[experimental] CdAl2S4 (I-4, Z = 2): unit cell volume = 318 Å³
[experimental] Hg2PbI2S2 (P4/mbm, Z = 4): unit cell volume = 837 Å³
[experimental] CoGa3 (P42/mnm, Z = 4): unit cell volume = 250 Å³
[experimental] Co7Mo6 (rhombohedral, R-3m, hexagonal axes, Z = 3, X-ray diffraction): unit cell volume = 503 Å³
[experimental] TeH3CCl3 (P21/c, 32 atoms per cell, diffraction): unit cell volume = 603 Å³
[experimental] Dy2O2Bi (ThCr2Si2 type, I4/mmm, Z = 2): unit cell volume = 199 Å³
[experimental] Mg2Ni (P6222, 18 atoms per cell, diffraction): unit cell volume = 309 Å³
[experimental] Cu2PHO5 (Pnnm, Z = 4, diffraction): unit cell volume = 398 Å³
[experimental] Ti6Ni16Ge7 (Mg6Cu16Si7 type, Fm-3m, 116 atoms per cell): unit cell volume = 1510 Å³
[experimental] NaGeAu (Imm2, 12 atoms per cell, single crystal, single-crystal X-ray diffraction): unit cell volume = 241 Å³
[experimental] TlAsS2 (P21/c, 32 atoms per cell, diffraction): unit cell volume = 824 Å³
[experimental] Cr3Ru (A15, Pm-3n, Z = 2): unit cell volume = 103 Å³